First-principles data

Q: What does r2SCAN give for Ag3RuO4 in P-1?
A: The net spin moment is 0.0 Bohr magnetons per atom.

Q: What does r2SCAN give for cubic V3Fe8Ni12B6 in Fm-3m?
A: The net spin moment is 0.6 Bohr magnetons per atom.

Q: What does r2SCAN give for triclinic TlPaHf23Si7O64 in P1?
A: The net spin moment is 0.0 Bohr magnetons per atom.

Q: What does r2SCAN give for tetragonal Mo2MnSnN in P4/mmm?
A: The net spin moment is 0.4 Bohr magnetons per atom.

Task: estimate the r2SCAN+rVV10 result for Ge2ON2 in Cmc21.
Answer: net spin moment 0.0 Bohr magnetons per atom

Q: What does r2SCAN give for La5Ir2Sb in I4/mcm?
A: The net spin moment is 0.0 Bohr magnetons per atom.

Task: estimate the PBEsol result for cubic BaFeO3 (under uniaxial strain of +2.4% in the [001] direction).
Answer: net spin moment 0.7 Bohr magnetons per atom
In the lab, unstrained BaFeO3 (cubic perovskite, Pm-3m) shows a saturation moment per atom of 0.7 μB (powder, in a saturating field, magnetisation).

Q: What does r2SCAN+rVV10 give for C6H20FeN14O8 in P-1?
A: The net spin moment is 0.1 Bohr magnetons per atom.

Task: estimate the r2SCAN result for RhSbSe in P213.
Answer: net spin moment 0.0 Bohr magnetons per atom

Q: What does r2SCAN give for orthorhombic CaSn2O5 in Cmcm?
A: The net spin moment is 0.0 Bohr magnetons per atom.

Task: estimate the LDA result for orthorhombic IrCr2SbO8 in Cmmm.
Answer: net spin moment 0.3 Bohr magnetons per atom

Q: What does N12 give for rhombohedral Mo3Co3Cu in R3m (external pressure of 4 GPa)?
A: The net spin moment is 0.2 Bohr magnetons per atom.

Task: estimate the PBEsol result for MnFeCo3Ni3 in Cccm (+1% biaxial strain in the (001) plane).
Answer: net spin moment 1.4 Bohr magnetons per atom

Q: What does r2SCAN give for cubic La2O in Fd-3m?
A: The net spin moment is 0.4 Bohr magnetons per atom.

Task: estimate the r2SCAN result for monoclinic RaNbF6 in C2/m.
Answer: net spin moment 0.1 Bohr magnetons per atom

Task: estimate the r2SCAN result for trigonal Ta3Mn8In in P3m1.
Answer: net spin moment 0.0 Bohr magnetons per atom

Task: estimate the r2SCAN result for cubic TaCoPtAl in F-43m.
Answer: net spin moment 0.4 Bohr magnetons per atom

Task: estimate the r2SCAN result for tetragonal AcMg2Ag4 in I4/mmm.
Answer: net spin moment 0.0 Bohr magnetons per atom

Q: What does r2SCAN+U give for NaNi2(SeO4)2(OH)·H2O in Cm?
A: The net spin moment is 0.0 Bohr magnetons per atom.

Task: estimate the HSE06 result for monoclinic Cr3AgSe8 in C2/m (FM spin arrangement).
Answer: net spin moment 0.3 Bohr magnetons per atom

Q: What does r2SCAN give for tetragonal Mn2Pd9Ga in P4/mmm?
A: The net spin moment is 0.8 Bohr magnetons per atom.

Task: estimate the r2SCAN result for monoclinic Sr6Y2Al4O15 in C2.
Answer: net spin moment 0.0 Bohr magnetons per atom

Task: estimate the r2SCAN result for cubic WFe3 in Fm-3m.
Answer: net spin moment 1.6 Bohr magnetons per atom

Q: What does r2SCAN+U+rVV10 give for orthorhombic SrMnBr4 in Cccm?
A: The net spin moment is 0.0 Bohr magnetons per atom.

Q: What does r2SCAN+rVV10 give for monoclinic Zr2VN3 in C2/m?
A: The net spin moment is 0.4 Bohr magnetons per atom.

Task: estimate the r2SCAN result for triclinic Zr4TiZn7 in P-1.
Answer: net spin moment 0.0 Bohr magnetons per atom

Q: What does PBEsol give for LiSi2B in P42/nmc?
A: The net spin moment is 0.0 Bohr magnetons per atom.

Task: estimate the r2SCAN result for orthorhombic Ba6Tl5 in Immm.
Answer: net spin moment 0.1 Bohr magnetons per atom

Task: estimate the r2SCAN result for Nb3WFe8 in P3m1.
Answer: net spin moment 1.6 Bohr magnetons per atom

Q: What does r2SCAN give for monoclinic ZrFePt2 in C2/m?
A: The net spin moment is 0.5 Bohr magnetons per atom.

Task: estimate the r2SCAN+D4 result for M-type hexaferrite BaFe12O19.
Answer: net spin moment 0.6 Bohr magnetons per atom
Measurements on it find a saturation moment per atom of 0.625 μB (M-type hexaferrite, low temperature).

Q: What does optB86b-vdW give for spinel FeCr2S4 in Fd-3m?
A: The net spin moment is 0.3 Bohr magnetons per atom.
Measurements on it find a saturation moment per atom of 0.214 μB (spinel).